Reported measurements

Q: What unit cell volume has been measured for CoZr2 (I4/mcm, Z = 4, polycrystal, powder XRD)?
A: 222.8 Å³, or 18.57 Å³ per atom.